Computed values

## CsMnBr3 in P63/mmc
optB86b-vdW results
spin moment of Mn: 4.34 μB
observed: ordered moment = 3.3 μB (for Mn, neutron diffraction)

## Heusler Ru2MnGe
HSEsol results
spin moment of Mn: 3.70 μB
observed: ordered moment = 3.8 μB (for Mn, neutron diffraction)